Calculated properties

Measurements on CaTiO3 (orthorhombic perovskite, Pnma) find a smallest direct gap of 3.5 eV (Gamma-Gamma, approximate). When cubic perovskite calcium titanate is calculated with hybrid DFT (HSE06), the calculated Eg^dir is 3.760 eV.

Measurements on KH (Fm-3m) find a density of 1.43 g/cm³ (298 K) and a cohesive energy of 88 kcal/mol. When NaCl-type potassium hydride is calculated with r2SCAN+rVV10, the ρ is 1.50 g/cm^3, the energy above the convex hull of competing phases is -92 meV per atom and the E_coh is 1.94 eV atom⁻¹.

When KCaBi (P4/nmm) is calculated with DFT (PBE), the ρ is 3.83 g/cm^3, the energy above the convex hull of competing phases is -63 meV per atom and the E_coh is 2.48 eV atom⁻¹.

Experimentally, LiReO4 (phase not stated) has a density of 4.61 g/cm³. We ran r2SCAN+U on lithium perrhenate (No. 36) and found that its ρ is 3.62 g/cm^3 and its energy above the convex hull of competing phases is 18 meV per atom.

When KCd2As2 (I4/mmm) is calculated with DFT (r2SCAN), the cell volume per atom is 26 Å³/atom.

When Cl₂MgO₂Sr₂ (No. 139) is calculated with hybrid DFT (HSE06), the calculated minimum direct energy gap is 5.65 eV.

When bulk Al2O3 (α, corundum, R-3c) is measured, the band gap is 8.75 eV. When the (112̄0) surface plane of alumina (No. 160) (7.5 Å film) is calculated with DFT (PBE), the calculated Eg^dir is 3.434 eV.

When a solid solution of 40 mol% GaAs in GaP, Be-doped at a level of 10^19.24 cm⁻³, grown under hydrogen (10^−2 bar, 1000 °C, anion share 0.8) and thermally annealed at 500 °C is calculated with r2SCAN, the log10 of the hole concentration in cm⁻³ is 19.24, the acceptor ionization energy is 0.0316 eV and the supersaturation (μ − μ_sat) is -0.445 eV.

When BaCdSb₂ (No. 139) is calculated with r2SCAN+rVV10, the highest Γ-point phonon frequency without LO–TO splitting is 158 cm-1 and the minimum optical vibrational frequency is -143 cm-1.

When Co3NiH2 (P-3m1) is calculated with r2SCAN+rVV10, the magnetic moment per atom is 1.0 μ_B/atom.

When Cs2AgAuCl6 (I4/mmm) is measured, the volume is 29.98 Å³/atom (diffraction). We ran hybrid DFT (HSE06) on Cs2AgAuCl6 (I4/mmm) and found that its cell volume per atom is 32 Å³/atom.

Experiment gives Al0.75Ga0.25N (alloy, wurtzite, P63mc) a band gap of 5.25 eV (film, 300 K, deep-UV photoluminescence). We ran DFT (PBE) on GaAl3N4 (I-42m) (-3% biaxial strain in the (100) plane) and found that its calculated Eg is 3.2 eV.

When CaTe₃Y₂ (No. 71) is calculated with DFT (PBEsol), the ρ is 5.78 g/cm^3 and the DOS at the Fermi level is 0.44 per eV per atom.

Measurements on unstrained IrO2 (rutile, P42/mnm) find a resistivity of 49 μΩ cm (300 K). We ran DFT (r2SCAN) on IrO2 (P42/mnm) (+2.4% biaxial strain in the (001) plane) and found that its ρ(300 K) is 10 μΩ-cm.

When CoF₂Li₂O₄S (No. 2) is calculated with DFT (r2SCAN), the ρ is 3.41 g/cm^3, the energy above the convex hull of competing phases is 19 meV per atom and the E_coh is 4.49 eV atom⁻¹.

When Na₂O₃PbSn (No. 146) is calculated with r2SCAN with spin-orbit coupling, the r2SCAN spin splitting at the conduction band minimum is 690 meV, the single-axis spin fraction at the valence band edge in r²SCAN is 50 %, the spin splitting at the top of the valence band with the r2SCAN meta-GGA is 40 meV, the r2SCAN Rashba coefficient αR at the valence band maximum is 0.69 eV Å and the valley splitting at the valence band maximum (r2SCAN) is 0.000 meV.

When Ti7Nb9 (P-43m) is calculated with DFT (r2SCAN), the maximum local moment m_max is 0.91 Bohr magnetons, the magnetization is 0.31 T, the modulus of the electron spin polarization P(EF) is 20 % and the energy gain of the FM state over the most stable alternative spin configuration is 42 meV per magnetic atom.

In the lab, unstrained Lu (P63/mmc) shows a volume of 29.50 Å³/atom (diffraction). We ran DFT (PBE) on Lu (P63/mmc) (+1% biaxial strain in the (0001) plane) and found that its cell volume per atom is 29 Å³/atom.

When Na5As2H (R3m) is calculated with r2SCAN with independent particles and r2SCAN's gap, the high-frequency dielectric constant ε∞ in the independent-particle approximation is 6.48 and the spread in the absorption edge across light polarizations is 0.90 eV.

When Pb at the Ga position (site 1 of 2) in ordered In₀.₂₅Ga₀.₇₅N (No. 38) (under -0.5% of biaxial strain in the (010) plane ({110} on the underlying cubic axes), 16.7% Pb) is calculated with SCAN, the calculated energy separation between the highest filled and lowest empty states is 0.000 eV.

When FeHNiO₃ (No. 160) is calculated with r2SCAN+U+rVV10, the calculated Eg is 1.9 eV.

We ran TPSS on GaHf₂NbO₈ (No. 82) and found that its calculated Eg^dir is 3.352 eV.

We ran DFT (PBE) on Hf₂Pd (No. 139) (-1% biaxial strain in the (001) plane) and found that its DOS within ~0.2 eV of EF is 0.660 states/eV per atom, its Fermi velocity averaged over the Fermi surface is 4.432 10⁵ m/s, its E_strain is 2.382 meV per atom and its mean in-plane stress (negative in compression) is -1.499 GPa.

When L12 scandium trialuminide (+0.8% biaxial strain in the (111) plane) is calculated with DFT (PBEsol), the ρ(300 K) is 7 μΩ-cm.